Calculated properties

With r2SCAN with spin–orbit coupling, we obtain for La2CoSi (space group Amm2) a magnetic anisotropy constant of 0.39 MJ/m³ and a magnetic anisotropy energy of 0.24 meV per magnetic atom.
Calculations on LaMnSi (space group P4/nmm, tetragonal) with r2SCAN with spin–orbit coupling yield a magnetic anisotropy constant of 0.95 MJ/m³ and a magnetic anisotropy energy of 0.40 meV per magnetic atom.
Calculations on C4H8MnN2O6 (space group C2/c, monoclinic) with r2SCAN with spin–orbit coupling yield a magnetic anisotropy constant of 0.0073 MJ/m³ and a magnetic anisotropy energy of 0.0093 meV per magnetic atom.
Calculations on CoFe2Ti3 (space group P4/mmm, tetragonal) with r2SCAN with spin–orbit coupling yield a magnetic anisotropy constant of -0.064 MJ/m³, a magnetic anisotropy energy of -0.011 meV per magnetic atom and a spin magnetisation of 0.15 T.
Calculations on VZn5 (space group Cmmm) with r2SCAN with spin–orbit coupling yield a magnetic anisotropy constant of 0.077 MJ/m³ and a magnetic anisotropy energy of 0.040 meV per magnetic atom.
Calculations on RhPd5Pt6 (space group Immm) with r2SCAN with spin–orbit coupling yield a magnetic anisotropy constant of 4.42 MJ/m³, a magnetic anisotropy energy of 5.0 meV per magnetic atom, a magnetic anisotropy field of 33 T, a magnetic hardness parameter of 6.99, a bound on the energy product of 23 kJ/m³ and a spin magnetisation of 0.34 T.
Calculations on K2LiCrH6 (space group P-3m1) with r2SCAN with spin–orbit coupling yield a magnetic anisotropy constant of -0.070 MJ/m³ and a magnetic anisotropy energy of -0.061 meV per magnetic atom.
Calculations on FeSb2Zr6 (space group P-62m, hexagonal) with r2SCAN with spin–orbit coupling yield a magnetic anisotropy constant of 0.048 MJ/m³ and a magnetic anisotropy energy of 0.059 meV per magnetic atom.
With r2SCAN with spin–orbit coupling, we obtain for GaMnPSr (space group P4/nmm, tetragonal) a magnetic anisotropy constant of 0.22 MJ/m³ and a magnetic anisotropy energy of 0.12 meV per magnetic atom.
With r2SCAN with spin–orbit coupling, we obtain for Cu2MnHfS4 (space group I-42m) a magnetic anisotropy constant of 0.17 MJ/m³ and a magnetic anisotropy energy of 0.17 meV per magnetic atom.
Calculations on Rb2MnFeH6 (space group P-3m1) with r2SCAN with spin–orbit coupling yield a magnetic anisotropy constant of -0.56 MJ/m³, a magnetic anisotropy energy of -0.52 meV per magnetic atom and a spin magnetisation of 0.39 T.
Calculations on AuFe2Pd6 (space group C2/m, monoclinic) with r2SCAN with spin–orbit coupling yield a magnetic anisotropy constant of 0.21 MJ/m³, a magnetic anisotropy energy of 0.086 meV per magnetic atom, a magnetic anisotropy field of 0.70 T, a magnetic hardness parameter of 0.69, a bound on the energy product of 109 kJ/m³ and a spin magnetisation of 0.74 T.
With r2SCAN with spin–orbit coupling, we obtain for Ga4MnO8 (space group C2/m, monoclinic) a magnetic anisotropy constant of 0.11 MJ/m³, a magnetic anisotropy energy of 0.097 meV per magnetic atom, a magnetic anisotropy field of 1.1 T, a magnetic hardness parameter of 1.50, a bound on the energy product of 12 kJ/m³ and a spin magnetisation of 0.25 T.
Calculations on Ta2CrCo3 (space group R-3m) with r2SCAN with spin–orbit coupling yield a magnetic anisotropy constant of -4.04 MJ/m³, a magnetic anisotropy energy of -0.50 meV per magnetic atom and a spin magnetisation of 0.80 T.
Calculations on Cu4MnPd5 (space group P4/mmm, tetragonal) with r2SCAN with spin–orbit coupling yield a magnetic anisotropy constant of -0.091 MJ/m³.
With r2SCAN with spin–orbit coupling, we obtain for Al5MnNi2Ti2 (space group P4/mbm, tetragonal) a magnetic anisotropy constant of 0.17 MJ/m³ and a magnetic anisotropy energy of 0.15 meV per magnetic atom.
Calculations on LaFeTeO6 (space group P-31c) with r2SCAN with spin–orbit coupling yield a magnetic anisotropy constant of 0.055 MJ/m³ and a magnetic anisotropy energy of 0.042 meV per magnetic atom.
With r2SCAN with spin–orbit coupling, we obtain for chromium vanadate-III a magnetic anisotropy constant of 0.058 MJ/m³ and a magnetic anisotropy energy of 0.025 meV per magnetic atom.
With r2SCAN with spin–orbit coupling, we obtain for Pt3Rh2 (space group I4/mmm, tetragonal) a magnetic anisotropy constant of 2.66 MJ/m³ and a magnetic anisotropy energy of 0.61 meV per magnetic atom.
Calculations on Fe3IrTi2 (space group P63/mmc, hexagonal) with r2SCAN with spin–orbit coupling yield a magnetic anisotropy constant of 1.43 MJ/m³, a magnetic anisotropy energy of 0.25 meV per magnetic atom, a magnetic anisotropy field of 4.8 T, a magnetic hardness parameter of 1.80, a bound on the energy product of 110 kJ/m³ and a spin magnetisation of 0.74 T.
Calculations on Rb2CoPd2S4 (space group Fmmm) with r2SCAN with spin–orbit coupling yield a magnetic anisotropy constant of 0.35 MJ/m³ and a magnetic anisotropy energy of 0.46 meV per magnetic atom.
With r2SCAN with spin–orbit coupling, we obtain for Rb2RhF6 (space group P-3m1) a magnetic anisotropy constant of -5.77 MJ/m³ and a magnetic anisotropy energy of -5.2 meV per magnetic atom.
Experimentally, AsCrNi (P-62m) has a net moment of 0.37 μB/atom (at 4.2 K, from magnetisation, by an Arrott plot, on a polycrystal). Calculations on AsCrNi (space group P-62m, hexagonal) with r2SCAN with spin–orbit coupling yield a magnetic anisotropy constant of -0.19 MJ/m³, a magnetic anisotropy energy of -0.047 meV per magnetic atom and a spin magnetisation of 0.91 T.
Calculations on CuFeTa4 (space group P4/mcc, tetragonal) with r2SCAN with spin–orbit coupling yield a magnetic anisotropy constant of -6.75 MJ/m³ and a magnetic anisotropy energy of -4.0 meV per magnetic atom.
Calculations on CrIr2Ti3 (space group P4/mmm, tetragonal) with r2SCAN with spin–orbit coupling yield a magnetic anisotropy constant of -0.76 MJ/m³ and a magnetic anisotropy energy of -0.41 meV per magnetic atom.
Calculations on ordered W0.5Mo0.5Cr7 (space group P4/mmm, tetragonal) with r2SCAN with spin–orbit coupling yield a magnetic anisotropy constant of -0.18 MJ/m³ and a magnetic anisotropy energy of -0.017 meV per magnetic atom.
With r2SCAN with spin–orbit coupling, we obtain for Fe2RuTa (space group P4mm, tetragonal) a magnetic anisotropy constant of -1.69 MJ/m³, a magnetic anisotropy energy of -0.29 meV per magnetic atom and a spin magnetisation of 1.05 T.
Calculations on Al5CuV6 (space group Immm, orthorhombic) with r2SCAN with spin–orbit coupling yield a magnetic anisotropy constant of 0.17 MJ/m³ and a magnetic anisotropy energy of 0.030 meV per magnetic atom.
Calculations on ClFe24K6LiS26 (space group Pmm2, orthorhombic) with r2SCAN with spin–orbit coupling yield a magnetic anisotropy constant of 0.13 MJ/m³ and a magnetic anisotropy energy of 0.040 meV per magnetic atom.
Calculations on CrMn2Pt (space group I4/mmm, tetragonal) with r2SCAN with spin–orbit coupling yield a magnetic anisotropy constant of 8.20 MJ/m³, a magnetic anisotropy energy of 1.0 meV per magnetic atom, a magnetic anisotropy field of 23 T, a magnetic hardness parameter of 3.60, a bound on the energy product of 159 kJ/m³ and a spin magnetisation of 0.89 T.
Calculations on AlFe2La (space group R3m, rhombohedral) with r2SCAN with spin–orbit coupling yield a magnetic anisotropy constant of 1.94 MJ/m³, a magnetic anisotropy energy of 0.50 meV per magnetic atom, a magnetic anisotropy field of 8.4 T, a magnetic hardness parameter of 2.69, a bound on the energy product of 67 kJ/m³ and a spin magnetisation of 0.58 T.
Calculations on FeMnSn4 (space group I4/mcm, tetragonal) with r2SCAN with spin–orbit coupling yield a magnetic anisotropy constant of 0.40 MJ/m³ and a magnetic anisotropy energy of 0.16 meV per magnetic atom.